ZrB12 (Fm-3m): theory against experiment

C12: calculated: vdW-DF2 116 GPa; PBE 133 GPa; MS2 131 GPa; PBEsol 140 GPa; vdW-DF-cx 134 GPa; r²SCAN+D4 136 GPa; LAK 127 GPa; r²SCAN+D3 136 GPa; vdW-DF3-opt2 135 GPa; HSEsol 143 GPa; LDA 146 GPa; HSE06 139 GPa; r2SCAN 134 GPa; PBE0 152 GPa | expt.: 129 GPa (low-temperature measurement)
Band gap: calculated: r²SCAN+D3(BJ) 0.00 eV; r²SCAN-L 0.00 eV; sX-LDA 0.00 eV; PBE 0.00 eV; WC 0.00 eV; LDA 0.00 eV; SCAN+rVV10 0.00 eV; PBEsol 0.00 eV; HISS 0.00 eV; r²SCAN+SOC 0.00 eV; LDA+SOC 0.00 eV; RPBE 0.00 eV; r2SCAN 0.00 eV; HSE06 0.00 eV | expt.: 0 eV (a metal, no gap)
Lattice constant a: calculated: PBE 7.401 Å; PBEsol 7.365 Å; r²SCAN+D3 7.367 Å; rVV10 7.412 Å; revPBE+D3 7.322 Å; r²SCANh 7.382 Å; PBE0 7.367 Å; optB88-vdW 7.408 Å; LDA 7.309 Å; vdW-DF2 7.458 Å; HSE06+D3 7.31 Å; r2SCAN 7.392 Å; BEEF-vdW 7.402 Å; HSE06 7.369 Å | expt.: 7.407 Å (293 K, diffraction); 7.408 Å; 7.388 Å (D2_f (UB12 type))
Resistivity at 300 K: calculated: r2SCAN 20 μΩ cm | expt.: 22 μΩ cm (UB12 type, 293 K); 17.95 μΩ cm (cubic dodecaboride (UB12 type), single crystal, 300 K, DC four-lead resistivity)
Heat capacity at 300 K: calculated: r2SCAN 169 J/(K mol ZrB12) | expt.: 116 J/(mol K) (heat capacity, UB12 type)
Density: calculated: PBEsol 3.67 g/cm³; PBE 3.62 g/cm³; r2SCAN 3.63 g/cm³; r²SCAN+rVV10 3.64 g/cm³ | expt.: 3.7 g/cm³ (UB12 type, theoretical, from lattice); 3.63 g/cm³ (cubic, from X-rays); 3.611 g/cm³ (UB12 type, powder, X-ray density); 3.65 g/cm³ (cubic)